DFT results

According to HSE06+SOC, conduction electrons in vimsite (CaB₂O₂(OH)₄) has a thermopower S with 1e+18 carriers/cm³ at 600 K of -507 uV/K, a thermopower S with 1e+19 carriers/cm³ at 600 K of -311 uV/K and a thermopower S with 1e+20 carriers/cm³ at 600 K of -134 uV/K.
At the r²SCAN+SOC level, KGeVSe3 in P21/m shows a V orbital magnetic moment (spin quantization axis along b) of -0.017 Bohr magnetons.
At the r²SCAN shifted to the HSE06 gap level, orthorhombic MgCrO₄ in Cmcm shows a refractive index n (λ → ∞) of 2.09, an electronic part of the relative permittivity (εel) of 4.36, an index of refraction n for 589 nm light of 2.18, a birefringence in the long-wavelength limit of 0.026, a birefringence Δn at 589 nm of 0.026 and an Abbe number of 16.
According to r²SCAN+rVV10, a (010)-oriented triclinic BiAu₃(NO₂)₄(NO₃)₁₆ surface in P1̄ (remark: may be polar) has a surface energy per unit area of 0.32 J/m2.
According to r2SCAN, tetragonal Ta₂NbFe₃ in P4/mmm has a total DOS at the Fermi energy calculated with SOC of 0.67 per eV per atom and a cohesion energy calculated with SO coupling of 5.89 eV per atom.
At the PBEsol level, monoclinic Au₂AsPS₈ in C2 shows an electron effective mass m* of 0.79 m₀.
According to r²SCAN+rVV10, a (100)-oriented monoclinic C₄H₅CdN₂O₄P surface in P2₁/c (terminated by H (out of CHN) over CN (out of CHN) and C₂H₂) has a surface energy per unit area of 0.13 J/m2.
At the r2SCAN level, ScNiB3 in Cmcm shows a ρλ product along the least favorable axis of 34.2 ×10⁻¹⁶ Ω m².
According to HISS, a (001)-oriented orthorhombic Ta₂W surface in Cmcm (9.2 Å film) has an electronic DOS in a window of about ±0.2 eV centered on the Fermi energy of 0.709 states/eV per atom.
According to r2SCAN, tetragonal TlAmMo₂O₈ in P4/nnc has a VB1–VB2 splitting in the spin channel of the VBM of 0.00 eV and a separation of the valence-band edges of the two spin channels of 1.77 eV.
According to LDA, a 2D sheet of trigonal CoSeS in P3m1 (1 layer) has a cleavage energy of 0.62 J/m2.
According to HSE06, tetragonal MoRu₃Al₂ in P4/mmm has a calculated bandgap of 0.00 eV.
Measurements on CrNbO4 (alloy, P42/mnm) find a bulk modulus of 180 GPa. According to r²SCAN+U, orthorhombic CrNbO₄ in Pbcn has a bulk modulus K of 242 GPa.
At the r²SCAN+rVV10 level, orthorhombic ZnPt(NH₃)₄(C₂O₄)₂·4H₂O in Immm shows a cohesion energy calculated with SO coupling of 4.18 eV per atom.
According to r2SCAN, TiO(SeO4) in C2/c has a modulus of rigidity of 40.0 GPa, an elastic modulus (E) of 98.6 GPa, a Poisson's ratio ν of 0.23, a density of 3.73 g/cm³, a modulus of hydrostatic compression of 48.1 GPa and a universal anisotropic index of 1.9.
According to HSE06, tetragonal Y₂Ru₅SnSi₂ in P4/mbm has a calculated bandgap of 0.00 eV.
As measured, MnAl3 (phase not stated) has a resistivity of 500 μΩ cm. According to PBEsol, tetragonal MnAl₃ in I4/mmm has an a-axis resistivity at room temperature of 27 μΩ cm and a resistivity parallel to c at room temperature of 45 μΩ cm.
According to rev-vdW-DF2+U+SOC, cubic ScAuPd₄ in F4̄3m (on the lattice of ErAuPd4) has an electronic DOS in a window of about ±0.2 eV centered on the Fermi energy of 0.644 states/eV per atom.
At the r²SCAN+rVV10 level, orthorhombic Ba₂LaGaTe₅ in Cmc2₁ shows a La-site Vzz of 1.15 ×10²¹ V/m², an EFG asymmetry (La) of 0.56, an absolute value of eQV_zz/h at the lanthanum nucleus of 5.71 MHz, a highest pure quadrupole resonance frequency of lanthanum of 1.18 MHz, a Ga-site Vzz of -4.13 ×10²¹ V/m² and an EFG asymmetry (Ga) of 0.06.
At the HSE06 level, BaSrNI in R-3m shows a calculated bandgap of 2.36 eV.
According to PET-OMAD-S (machine-learned potential), NbCo2Cu in Fm-3m (+0.75% biaxial strain in the (001) plane) has a strain-induced change in total energy of 0.162 meV per atom and an average in-plane stress (tensile positive) of 0.374 GPa.
At the r2SCAN level, tetragonal Ca₂IrGa₁₂ in P4/mmm shows a calculated bandgap of 0.00 eV.
At the r2SCAN level, orthorhombic Rh₃Si₄ in Pnma shows a bulk modulus K of 196 GPa.
According to r²SCAN+rVV10, Hf-Zr-O glass (cation ratio Hf:Zr = 80:20) (remark: a learned potential made the glass) has a density of 8.575 g/cm³, an elastic modulus (E) of 149.323 GPa, a mean cation coordination number of 6.478, an average distance between bonded atoms of 2.113 Å and a formation energy E_f of -3.698 eV per atom.